DFT results

- InBa2SbSe5 (Cmc21), mobile holes (h⁺): r2SCAN+SOC (remark: The undoped crystal's own electrons and holes change the coefficient by 10 μV/K or more up to 10¹⁸ per cm³ at 900 K, and the second set's often at heavier doping and lower temperature too. Those values hang on the gap, and on giving electrons and holes the same relaxation time. r2SCAN usually makes a gap too narrow. HSE06 gives these bands a gap of 1.45 eV) Seebeck coefficient at 300 K (doping 1e+18 per cm³) 527 μV/K, Seebeck coefficient at 300 K (doping 1e+19 per cm³) 332 μV/K, Seebeck coefficient at 300 K (doping 1e+20 per cm³) 156 μV/K, Seebeck coefficient at 300 K (doping 1e+21 per cm³) 26 μV/K
- ScCuSrSe3 (P21/m), Li dopant on a Sr site (LiSr), optimal growth conditions for forming the defect: r2SCAN with HSE06 band edges formation energy with Fermi level in mid gap 0.11 eV
- Al3FeCa (Pm-3m): DFT-r2SCAN nearest neighbours (Fe–Al) 2.27 Å, nearest neighbours (Ca–Al) 3.22 Å
- Rh2YSi (P63/mmc): DFT-r2SCAN phonon energy below which half of the resistivity at 77 K lies 12 meV
- RbCr3O5 (C2/m): r2SCAN+U magnetic moment 0.33 μB/atom
- Zn2Si2AsP3 (C2), Si vacancy defect (VSi), optimal growth conditions for forming the defect: r2SCAN with HSE06 band edges (remark: further charges may be stable) formation energy with Fermi level at valence band top (charge +2) 1.43 eV, formation energy with Fermi level at valence band top (charge +1) 1.76 eV, formation energy with Fermi level at valence band top (charge 0) 2.41 eV, formation energy with Fermi level at valence band top (charge -1) 4.18 eV, formation energy with Fermi level at valence band top (charge -2) 5.67 eV, formation energy with Fermi level at valence band top (charge -3) 7.25 eV
- CdHg2Cs3Cl9 (P-3m1): r2SCAN+rVV10 nearest neighbours (Cd–Cl) 2.60 Å, nearest neighbours (Hg–Cl) 2.64 Å, nearest neighbours (Cs–Cl) 3.72 Å
- La4Sr3O9 (R3): DFT-r2SCAN spontaneous polarisation 17.3 μC/cm², switching barrier upper bound 6.3 meV/atom, polar well depth upper bound 6.3 meV/atom, ideal switching field upper bound 4.8 MV/cm, non-polar reference's energy above the crystal 6.3 meV/atom
- Sn2AuZr (P4/mmm): DFT-r2SCAN interband ε2 (3 eV) 14, interband ε2 (5 eV) 9.0
- Be2MgF6 (C2/c): a hybrid's calculation of manganese's light (HSE06 ΔSCF on r2SCAN+U's structure, scaled to measurement) energy of Mn²⁺'s emission 2.49 eV
- PdAg2Zn (P4/mmm): DFT-r2SCAN states at the Fermi level per eV per atom of its element (Pd 4d) 0.12, states at the Fermi level per eV per atom of its element (Ag 4d) 0.026, states at the Fermi level per eV per atom of its element (Zn 3d) 0.004
- SnMgTl2Te4 (I-42m): an optimally tuned hybrid with spin-orbit coupling computed band gap 0.88 eV
- GaRuCo2C (P4/mmm): DFT-r2SCAN electrons per atom (filled shells, Ga 4p) 2.3, band centre from the Fermi level (filled shells, Ga 4p) -4.18 eV, electrons per atom (filled shells, C 2p) 3.3, band centre from the Fermi level (filled shells, C 2p) -6.15 eV
- C16H10 (P21/c): r2SCAN+rVV10 energy above hull 300 meV/atom, cohesive energy 5.47 eV/atom, density 1.26 g/cm³
- K2ErBiSe4 (P2/m): r2SCAN+rVV10 shifted to the HSE06 gap (remark: 4f levels left out) computed onset above band gap 0.27 eV, onset of direct absorption at 10 per μm 3.22 eV, direct absorption at 589 nm 0.00 per μm, efficiency of an ideal solar cell 0.5 μm thick by direct absorption 7.8 %
- YAu2Zn4 (P42/mnm): DFT-r2SCAN elastic constant (C11) 105 GPa, elastic constant (C12) 98.2 GPa, elastic constant (C13) 92.6 GPa, elastic constant (C33) 161 GPa, elastic constant (C44) 28.4 GPa, elastic constant (C66) 22.9 GPa
- YCsTe3O8 (R-3): r2SCAN+rVV10 magnetic moment 0.00 μB/atom
- Al5Cu2Zr (I4/mmm): DFT-r2SCAN mass that the first step takes up as Al 15.3 %
- Al2MgGeO6 (C2/c): DFT-r2SCAN field gradient Vzz (Mg) -1.65 ×10²¹ V/m², field gradient's asymmetry (Mg) 0.78, quadrupole coupling size (Mg) 7.96 MHz, highest NQR line (Mg) 2.18 MHz, field gradient Vzz (Al) -1.86 ×10²¹ V/m², field gradient's asymmetry (Al) 0.65
- DyPdAl (Pnma): DFT-r2SCAN formation energy -0.94 eV/atom
- GaPt6Ba2Si (R-3m): DFT-r2SCAN mean Bader charge (Ba) 1.38 e, mean Bader charge (Pt) -0.80 e, mean Bader charge (Ga) 0.63 e, mean Bader charge (Si) 1.42 e
- PdRh4Nb3 (Pmma): DFT-r2SCAN field gradient Vzz (Pd) -5.77 ×10²¹ V/m², field gradient's asymmetry (Pd) 0.28, quadrupole coupling size (Pd) 92.1 MHz, highest NQR line (Pd) 27.2 MHz
- Sc3Ge2 (R-3): DFT-r2SCAN permittivity at 633 nm (ε1) 3.1, permittivity at 633 nm (ε2) 18
- SnTa16S3 (P4mm): a learned potential, on a structure that the potential relaxed and DFT didn't volume by a learned potential, on a structure that it relaxed and DFT didn't 17.95 Å³ per atom, formation energy by a learned potential, on a structure that it relaxed and DFT didn't -0.292 eV per atom, energy above rivals by a learned potential, on a structure that it relaxed and DFT didn't 84 meV per atom